First-principles data

* Li (space group Im-3m), at 3 GPa: PBE heat capacity at constant pressure at 300 K 22.47 J/(mol K), entropy at 298.15 K 24.98 J/(mol K); vs experiment: Li (Im-3m) at ambient pressure: heat capacity 23.6 J/(mol K) (298.15 K), standard entropy 29.12 J/(mol K) (298.15 K)
* fcc elemental barium (Ba): PBE heat capacity at constant pressure at 300 K 26.34 J/(mol K), entropy at 298.15 K 63.64 J/(mol K); vs experiment: Ba (Im-3m): heat capacity 28.11 J/(mol K) (298.15 K, assessed calorimetry); Ba (α, Im-3m): standard entropy 62.475 J/(mol K) (298.15 K, sample contained impurities, low-temperature calorimetry)
* rock-salt rubidium chloride (RbCl), at 1 gigapascals: PBE heat capacity at constant pressure at 300 K 50.88 J/(mol K), entropy at 298.15 K 93.62 J/(mol K); vs experiment: RbCl (B1, Fm-3m) at ambient pressure: standard entropy 95.9 J/(mol K) (298.15 K); RbCl (Fm-3m) at ambient pressure: heat capacity 52.38 J/(mol K) (298 K)
* chalcopyrite copper gallium ditelluride (CuGaTe2): PBEsol heat capacity at constant pressure at 300 K 96.48 J/(mol K), entropy at 298.15 K 161.04 J/(mol K)
* ordered Sn₀.₈₇₅Ge₀.₁₂₅ (space group P4̄3m): PET-OMAD-S (machine-learned potential) heat capacity at constant pressure at 300 K 24.17 J/(mol K), entropy at 298.15 K 43.98 J/(mol K)
* Y₄Bi₃As (space group Pm3̄m): PBEsol heat capacity at constant pressure at 300 K 197.44 J/(mol K), entropy at 298.15 K 336.40 J/(mol K)
* rock-salt caesium fluoride (CsF), at 2 gigapascals: PBE heat capacity at constant pressure at 300 K 50.24 J/(mol K), entropy at 298.15 K 90.58 J/(mol K); vs experiment: CsF (Fm-3m) at ambient pressure: heat capacity 51.1 J/(mol K) (298 K), standard entropy 92.8 J/(mol K) (298.15 K, evaluated compilation)
* YScIn₂N₄ (space group R3̄m): PBEsol heat capacity at constant pressure at 300 K 166.88 J/(mol K), entropy at 298.15 K 172.56 J/(mol K), long-wavelength refractive index (mean over directions) 3.005
* NaCl-type rubidium bromide (RbBr), at 4.5 gigapascals: PBE heat capacity at constant pressure at 300 K 49.68 J/(mol K), entropy at 298.15 K 96.46 J/(mol K); vs experiment: RbBr (Fm-3m) at ambient pressure: heat capacity 52.8 J/(mol K) (298.15 K), standard entropy 108.3 J/(mol K) (298.2 K, heat capacity integration)
* alpha-LiAlO2 (space group R-3m): PBEsol heat capacity at constant pressure at 300 K 69.40 J/(mol K), entropy at 298.15 K 46.20 J/(mol K), long-wavelength refractive index (mean over directions) 1.764, birefringence (extraordinary less ordinary index) -0.053; vs experiment: heat capacity 67.83 J/(mol K) (α, 298.15 K); LiAlO2 (phase not stated): standard entropy 53.35 J/(mol K) (298 K), refractive index 1.606 (at 589 nm, along c)
* LiYSe2 (space group R-3m): PBEsol heat capacity at constant pressure at 300 K 97.80 J/(mol K), entropy at 298.15 K 140.20 J/(mol K), long-wavelength refractive index (mean over directions) 2.677, birefringence (extraordinary less ordinary index) -0.243
* fcc lanthanum metal (La) (space group Fm3̄m): PBEsol heat capacity at constant pressure at 300 K 25.98 J/(mol K), entropy at 298.15 K 58.77 J/(mol K); vs experiment: La (A3 (hexagonal), P63/mmc): heat capacity 27.8 J/(mol K) (298 K); La (P63/mmc): standard entropy 56.9 J/(mol K) (298.15 K, evaluated compilation)
* YAlN₂ (space group P3m1): PBEsol heat capacity at constant pressure at 300 K 74.28 J/(mol K), entropy at 298.15 K 70.88 J/(mol K), long-wavelength refractive index (mean over directions) 2.501, birefringence (extraordinary less ordinary index) -0.136